Computed values

1. tetragonal LaAg4In2 (space group I4/mmm): DFT (r2SCAN) energy above the ground-state hull 35 meV per atom, cohesive energy of the solid 3.15 eV/atom, electronic DOS g(EF) 0.36 per eV per atom, Sommerfeld constant without mass enhancement 6.02 mJ/(mol K²), crystallographic density Dx 8.88 g/cm3
2. monoclinic Pd7Sb3 (space group C2/m): DFT (r2SCAN) energy above the ground-state hull 81 meV per atom, cohesive energy of the solid 4.00 eV/atom, electronic DOS g(EF) 0.44 per eV per atom, Sommerfeld constant without mass enhancement 10.3 mJ/(mol K²), crystallographic density Dx 10.79 g/cm3, heat of formation with spin-orbit effects included -0.359 eV/atom
3. orthorhombic Zr2Ir (space group Pnma): DFT (r2SCAN) energy above the ground-state hull 0.0 meV per atom, cohesive energy of the solid 6.93 eV/atom, electronic DOS g(EF) 0.77 per eV per atom, Sommerfeld constant without mass enhancement 5.46 mJ/(mol K²), crystallographic density Dx 10.1 g/cm3, heat of formation with spin-orbit effects included -0.769 eV/atom; vs observed: Zr2Ir (I4/mcm): Sommerfeld coefficient = 17.4 mJ/(mol K²) (by heat capacity, on a polycrystal)
4. rhombohedral Sc3Pd4Ag (space group R-3m): DFT (r2SCAN) energy above the ground-state hull 20 meV per atom, cohesive energy of the solid 4.70 eV/atom, electronic DOS g(EF) 0.62 per eV per atom, Sommerfeld constant without mass enhancement 11.60 mJ/(mol K²), crystallographic density Dx 8.05 g/cm3
5. tetragonal ScCrO4 (space group I4_1/amd): DFT (r2SCAN) energy above the ground-state hull 52 meV per atom, cohesive energy of the solid 5.84 eV/atom, electronic DOS g(EF) 0.39 per eV per atom, Sommerfeld constant without mass enhancement 5.46 mJ/(mol K²), crystallographic density Dx 3.85 g/cm3
6. V4MnNi15 (space group P4/mmm): DFT (r2SCAN) energy above the ground-state hull 43 meV per atom, cohesive energy of the solid 4.76 eV/atom, electronic DOS g(EF) 0.73 per eV per atom, Sommerfeld constant without mass enhancement 34.6 mJ/(mol K²), crystallographic density Dx 8.60 g/cm3
7. rhombohedral Na4NiCr3Se8 (space group R-3m): DFT (r2SCAN) energy above the ground-state hull 21 meV per atom, cohesive energy of the solid 3.46 eV/atom, electronic DOS g(EF) 0.13 per eV per atom, Sommerfeld constant without mass enhancement 4.8 mJ/(mol K²), crystallographic density Dx 4.76 g/cm3
8. cubic Nb6PtAl (space group Pm-3): DFT (r2SCAN) energy above the ground-state hull 16 meV per atom, cohesive energy of the solid 6.34 eV/atom, electronic DOS g(EF) 1.33 per eV per atom, Sommerfeld constant without mass enhancement 25.04 mJ/(mol K²), crystallographic density Dx 9.34 g/cm3, heat of formation with spin-orbit effects included -0.366 eV/atom
9. tetragonal CaZnGe (space group P4/nmm): DFT (r2SCAN) energy above the ground-state hull 55 meV per atom, cohesive energy of the solid 3.05 eV/atom, electronic DOS g(EF) 0.14 per eV per atom, Sommerfeld constant without mass enhancement 0.99 mJ/(mol K²), crystallographic density Dx 4.70 g/cm3
10. cubic Fe7Pt (space group Im-3m): DFT (r2SCAN) energy above the ground-state hull 9 meV per atom, cohesive energy of the solid 4.91 eV/atom, electronic DOS g(EF) 0.33 per eV per atom, Sommerfeld constant without mass enhancement 6.24 mJ/(mol K²), crystallographic density Dx 9.84 g/cm3, heat of formation with spin-orbit effects included -0.121 eV/atom
11. monoclinic Ag4FeF8 (space group C2/m): r2SCAN+U energy above the ground-state hull 81 meV per atom, electronic DOS g(EF) 0.20 per eV per atom, Sommerfeld constant without mass enhancement 6.2 mJ/(mol K²), crystallographic density Dx 4.95 g/cm3
12. orthorhombic Y4RhPd3 (space group Pmm2): DFT (r2SCAN) energy above the ground-state hull 11 meV per atom, cohesive energy of the solid 5.18 eV/atom, electronic DOS g(EF) 0.64 per eV per atom, Sommerfeld constant without mass enhancement 12.16 mJ/(mol K²), crystallographic density Dx 7.35 g/cm3
13. tetragonal SrRuGe (space group P4/nmm): r2SCAN+rVV10 energy above the ground-state hull 2 meV per atom, cohesive energy of the solid 4.75 eV/atom, electronic DOS g(EF) 0.24 per eV per atom, Sommerfeld constant without mass enhancement 1.71 mJ/(mol K²), crystallographic density Dx 6.36 g/cm3
14. orthorhombic Cr2MnSi (space group Immm): DFT (r2SCAN) energy above the ground-state hull 121 meV per atom, cohesive energy of the solid 3.81 eV/atom, electronic DOS g(EF) 0.61 per eV per atom, Sommerfeld constant without mass enhancement 5.80 mJ/(mol K²), crystallographic density Dx 6.89 g/cm3
15. orthorhombic Pd6Ag5Ga (space group Immm): DFT (r2SCAN) energy above the ground-state hull 6 meV per atom, cohesive energy of the solid 3.70 eV/atom, electronic DOS g(EF) 0.24 per eV per atom, Sommerfeld constant without mass enhancement 6.7 mJ/(mol K²), crystallographic density Dx 10.92 g/cm3
16. tetragonal MnAl3 (space group I4/mmm): DFT (r2SCAN) energy above the ground-state hull 28 meV per atom, cohesive energy of the solid 3.70 eV/atom, electronic DOS g(EF) 0.33 per eV per atom, Sommerfeld constant without mass enhancement 3.08 mJ/(mol K²), crystallographic density Dx 3.85 g/cm3; vs observed: MnAl3 (phase not stated): density = 3.896 g/cm³ (X-ray)
17. tetragonal Au4In2BiSb (space group I4/mmm): DFT (r2SCAN) energy above the ground-state hull 59 meV per atom, cohesive energy of the solid 3.02 eV/atom, electronic DOS g(EF) 0.41 per eV per atom, Sommerfeld constant without mass enhancement 7.68 mJ/(mol K²), crystallographic density Dx 11.79 g/cm3, heat of formation with spin-orbit effects included -0.082 eV/atom
18. orthorhombic ScZrPd2 (space group Cmcm): DFT (r2SCAN) energy above the ground-state hull 25 meV per atom, cohesive energy of the solid 5.25 eV/atom, electronic DOS g(EF) 0.71 per eV per atom, Sommerfeld constant without mass enhancement 6.72 mJ/(mol K²), crystallographic density Dx 7.86 g/cm3
19. monoclinic Sr2LaNi4Ga2 (space group C2/m): DFT (r2SCAN) energy above the ground-state hull 68 meV per atom, cohesive energy of the solid 3.85 eV/atom, electronic DOS g(EF) 0.59 per eV per atom, Sommerfeld constant without mass enhancement 12.51 mJ/(mol K²), crystallographic density Dx 6.17 g/cm3
20. tetragonal Y2ScIn2 (space group P4/mbm): DFT (r2SCAN) energy above the ground-state hull 40 meV per atom, cohesive energy of the solid 3.94 eV/atom, electronic DOS g(EF) 0.71 per eV per atom, Sommerfeld constant without mass enhancement 8.40 mJ/(mol K²), crystallographic density Dx 5.48 g/cm3
21. cubic Ba2BiTeO6 (space group Fm-3m): DFT (r2SCAN) energy above the ground-state hull 109 meV per atom, cohesive energy of the solid 4.56 eV/atom, electronic DOS g(EF) 0.17 per eV per atom, Sommerfeld constant without mass enhancement 4.0 mJ/(mol K²), crystallographic density Dx 7.19 g/cm3, heat of formation with spin-orbit effects included -1.942 eV/atom
22. rhombohedral YSc3Fe8 (space group R3m): DFT (r2SCAN) energy above the ground-state hull 24 meV per atom, cohesive energy of the solid 4.56 eV/atom, electronic DOS g(EF) 0.85 per eV per atom, Sommerfeld constant without mass enhancement 24.1 mJ/(mol K²), crystallographic density Dx 6.15 g/cm3
23. monoclinic Ti8AlBi2 (space group C2/m): DFT (r2SCAN) energy above the ground-state hull 48 meV per atom, cohesive energy of the solid 4.34 eV/atom, electronic DOS g(EF) 0.52 per eV per atom, Sommerfeld constant without mass enhancement 13.5 mJ/(mol K²), crystallographic density Dx 6.67 g/cm3, heat of formation with spin-orbit effects included -0.179 eV/atom
24. cubic TaFeIrAl (space group F-43m): DFT (r2SCAN) energy above the ground-state hull 0.0 meV per atom, cohesive energy of the solid 6.45 eV/atom, electronic DOS g(EF) 0.28 per eV per atom, Sommerfeld constant without mass enhancement 2.60 mJ/(mol K²), crystallographic density Dx 13.27 g/cm3, heat of formation with spin-orbit effects included -0.621 eV/atom